Calculated properties

Rb2KIrH6 (space group Fm-3m) was studied in HSE06 hybrid DFT, where its theoretical electronic band gap equals 4.38 eV.

ordered KMgSb0.5As0.5 (space group No. 99) was studied in HSE06 hybrid DFT, where its theoretical electronic band gap equals 1.77 eV.

NaO2Br (space group No. 15) (in the NaO2Cl lattice) was studied in HSE06 hybrid DFT, where its theoretical electronic band gap equals 3.06 eV.

Within HISS+SOC, LaPtAuSi2 (space group No. 129) is found to have a theoretical electronic band gap of 0.00 eV.

CaPtAl3 (space group No. 107) was studied in HSE06 hybrid DFT, where its theoretical electronic band gap equals 0.00 eV.

Within r2SCAN+SOC, Mg3NbIr4 (space group No. 123) is found to have a theoretical electronic band gap of 0.00 eV.

Within HSE06 hybrid DFT, BiGaSe3 (space group No. 11) is found to have a theoretical electronic band gap of 1.00 eV.

Ba3Ge2N4 (space group No. 12) was studied in r2SCAN meta-GGA, where its theoretical electronic band gap equals 0.07 eV.

Within HSE06 hybrid DFT, Li3AlF6 (trilithium hexafluoroaluminate) (space group No. 15) is found to have a theoretical electronic band gap of 10.45 eV.

Bi2O3(SeO4) (space group No. 1) was studied in HSE06 hybrid DFT, where its theoretical electronic band gap equals 1.66 eV.

Within r2SCAN meta-GGA, CoAlO3 (space group R3c) (no spin) is found to have a theoretical electronic band gap of 1.69 eV.

Within GW (G0W0@HSE06), BaZnOSe (space group P63mc) (on the lattice of BaZnOS) is found to have a theoretical electronic band gap of 4.07 eV.

LiZrPdIn (space group No. 216) was studied in HSE06 hybrid DFT, where its theoretical electronic band gap equals 0.84 eV.

Rb2PbCeO4 (space group No. 10) was studied in HSE06 hybrid DFT, where its theoretical electronic band gap equals 2.70 eV.

A random alloy of Bi2Te2.667Se0.333 (space group R-3m) was studied in HSE06 hybrid DFT, where its theoretical electronic band gap equals 0.80 eV.

AlH3 (space group R-3c) was studied in HSE06+D3, where its theoretical electronic band gap equals 3.91 eV. When AlH3 (R-3c) is measured, the optical gap is 3.72 eV (powder, UV-vis diffuse reflectance absorption edge).

Ba2Pd7Al12 (space group No. 174) was studied in r2SCAN meta-GGA, where its theoretical electronic band gap equals 0.00 eV.

MgZn5Te6 (space group No. 156) was studied in PBE0@PBE, where its theoretical electronic band gap equals 2.92 eV.

Within HSE06+D3, InAl4BiSb4 (space group No. 160) is found to have a theoretical electronic band gap of 1.32 eV.

Within HSE06 hybrid DFT, C17H13NO4Ti (space group No. 4) is found to have a theoretical electronic band gap of 3.61 eV.

ordered Mg0.75Zn0.25O (space group No. 65) was studied in DFT (PBEsol), where its theoretical electronic band gap equals 3.32 eV.

Within HSE06 hybrid DFT, KCuI2Br6 (space group No. 2) is found to have a theoretical electronic band gap of 0.52 eV.

Co2AsTe2 (space group No. 194) was studied in HSE06 hybrid DFT, where its theoretical electronic band gap equals 0.00 eV.

K2Al2Te3S (space group C2) was studied in HSE06 hybrid DFT, where its theoretical electronic band gap equals 3.38 eV.